Formula & Symmetry & Theory & K$_{0}$ [GPa] & expt. \\
\hline
MgInSc$_{2}$Ni & Cmcm & MACE-MPA-0 (machine-learned potential) & 61 & - \\
CaZr$_{2}$Rh$_{3}$ & P4/mmm & r2SCAN meta-GGA & 114 & - \\
YSc$_{7}$N$_{8}$ & R$\bar{3}$m & SevenNet-0 (machine-learned potential) & 184 & - \\
Ca$_{2}$Au$_{3}$Sn$_{2}$ & R$\bar{3}$m & r2SCAN meta-GGA & 66 & - \\
SrPd$_{2}$F$_{11}$ & I4/mcm & r2SCAN meta-GGA & 49 & - \\
LaSiNbO$_{6}$ & P$\bar{3}$1c & r2SCAN meta-GGA & 165 & - \\
Ru2CuAl3 & P4/mmm & HSE12 & 181 & - \\
La$_{5}$Ru$_{19}$P$_{12}$ & P$\bar{6}$2m & r2SCAN meta-GGA & 207 & - \\
anti-ReO3 copper nitride & - & r2SCAN meta-GGA & 129 & bulk modulus = 114 GPa (powder, synchrotron X-ray diffraction in a diamond anvil cell) \\
Ca2Cu2AsP & P-6m2 & r2SCAN meta-GGA & 75 & - \\
MnCoAs & P$\bar{6}$2m & r2SCAN meta-GGA & 134 & - \\
MnZrSnO$_{6}$ & P4$_{2}$nm & r²SCAN+U & 216 & - \\
Ca2MgIr2Sn3 & Cm & r2SCAN meta-GGA & 76 & - \\
MoGeSi & Fdd2 & DFT (PBEsol) & 194 & - \\
ordered W$_{0.2}$Mo$_{0.8}$Rh & P4/mmm & r2SCAN meta-GGA & 295 & - \\
Ca$_{10}$N$_{4}$SeS$_{3}$ & P1 & DFT (PBEsol) & 63 & - \\
theta-Ni2Si & P63/mmc & r2SCAN meta-GGA & 228 & Ni2Si (Pbnm, Pnma): bulk modulus = 147 GPa (third-order Birch-Murnaghan fit to 75 GPa, X-ray diffraction) \\
Sc4Ga2AlBN8 & P1 & PET-MAD-S 1.6 (machine-learned potential) & 121 & - \\
211 MAX phase Nb$_{2}$AlC & - & r2SCAN meta-GGA & 185 & bulk modulus = 209 GPa (diamond-anvil cell X-ray diffraction) \\
Y$_{2}$ScInN & P4/mmm & r2SCAN meta-GGA & 97 & - \\
CoNi$_{3}$Pt & P2$_{1}$/m & r2SCAN meta-GGA & 220 & - \\
LaZnPO & R$\bar{3}$m & r2SCAN meta-GGA & 98 & - \\
La$_{4}$Ir$_{3}$ & C2/m & r2SCAN meta-GGA & 63 & - \\
HfVSi & P4/nmm & r2SCAN meta-GGA & 172 & - \\
HfNiCu & Cmcm & r2SCAN meta-GGA & 169 & - \\
Co$_{2}$Pt$_{8}$ZnCd & I4/mmm & MACE-MPA-0 (machine-learned potential) & 214 & - \\
Ca4HfTa3N8 & R-3m & r2SCAN meta-GGA & 205 & - \\
PdC$_{4}$N$_{2}$H$_{6}$Br$_{2}$ & P2$_{1}$/c & r²SCAN+rVV10 & 12 & - \\
calcium silicon nitride & Pna2$_{1}$ & r2SCAN meta-GGA & 143 & - \\
HfZrSi2 & Pmc21 & r2SCAN meta-GGA & 154 & - \\
La2Zn5In3 & P-4m2 & PET-OMat-S (machine-learned potential) & 59 & - \\
Sr$_{2}$MnSbSe$_{5}$ & Cmc2$_{1}$ & r²SCAN+rVV10 & 44 & - \\